{"compound": "Ag2TaNbO6", "space_group": "R-3, #148", "method": "MACE-MPA-0+D3(BJ) (machine-learned potential)", "wavenumber of the lowest-lying optical phonon at the Brillouin zone centre (negative if imaginary) [cm-1]": -93.83}
{"compound": "hcp lutetium", "system": "+2% uniaxial strain along [0001]", "method": "PBEsol", "wavenumber of the lowest-lying optical phonon at the Brillouin zone centre (negative if imaginary) [cm-1]": 69.06, "300 K lattice-scattering resistivity in the basal plane [micro-ohm cm]": 58.77, "phonon-limited resistivity along the c axis at 300 K [micro-ohm cm]": 28.89, "electron-phonon coupling parameter": 0.611, "electron MFP at 300 K [nm]": 2.405, "lab value": "unstrained Lu (P63/mmc): resistivity = 76.6 μΩ cm (in the basal plane, 295 K, handbook value), resistivity = 34.7 μΩ cm (along c, 295 K, handbook value), electron–phonon coupling constant = 0.31"}
{"compound": "Ba2LaTaO6", "space_group": "R-3", "method": "PBEsol", "wavenumber of the lowest-lying optical phonon at the Brillouin zone centre (negative if imaginary) [cm-1]": 33.08}
{"compound": "Al3AsSb2", "space_group": "P3m1", "system": "+1.5% uniaxial strain along [0001]", "method": "PBEsol", "wavenumber of the lowest-lying optical phonon at the Brillouin zone centre (negative if imaginary) [cm-1]": 45.74, "directionally averaged lattice thermal conductivity κ_L at 300 K [W/m-K]": 27.81, "phonon thermal conductivity perpendicular to the c-axis at 300 K [W/m-K]": 30.25, "lattice thermal conductivity κ_L along c at 300 K [W/m-K]": 22.94, "average lattice thermal conductivity of the isotopically pure crystal at 300 K [W/m-K]": 28.25}
{"compound": "ordered Si0.5Ge0.5O2", "space_group": "I4_1md, #109", "method": "rigid-ion Morse (force field)", "wavenumber of the lowest-lying optical phonon at the Brillouin zone centre (negative if imaginary) [cm-1]": 186.3}
{"compound": "otavite (cadmium carbonate)", "space_group": "R-3c, #167", "system": "at 3 GPa", "method": "PBEsol", "wavenumber of the lowest-lying optical phonon at the Brillouin zone centre (negative if imaginary) [cm-1]": 73.69, "directionally averaged lattice thermal conductivity κ_L at 300 K [W/m-K]": 4.426, "phonon thermal conductivity perpendicular to the c-axis at 300 K [W/m-K]": 4.519, "lattice thermal conductivity κ_L along c at 300 K [W/m-K]": 4.242, "average lattice thermal conductivity of the isotopically pure crystal at 300 K [W/m-K]": 4.458}
{"compound": "ScYAlN3", "space_group": "P3m1, #156", "method": "PBEsol", "wavenumber of the lowest-lying optical phonon at the Brillouin zone centre (negative if imaginary) [cm-1]": 146.6, "directionally averaged lattice thermal conductivity κ_L at 300 K [W/m-K]": 8.178, "phonon thermal conductivity perpendicular to the c-axis at 300 K [W/m-K]": 8.450, "lattice thermal conductivity κ_L along c at 300 K [W/m-K]": 7.634, "average lattice thermal conductivity of the isotopically pure crystal at 300 K [W/m-K]": 8.180}
{"compound": "LaScInN3", "space_group": "I4mm, #107", "method": "PET-MAD-S 1.6 (machine-learned potential)", "wavenumber of the lowest-lying optical phonon at the Brillouin zone centre (negative if imaginary) [cm-1]": 94.89}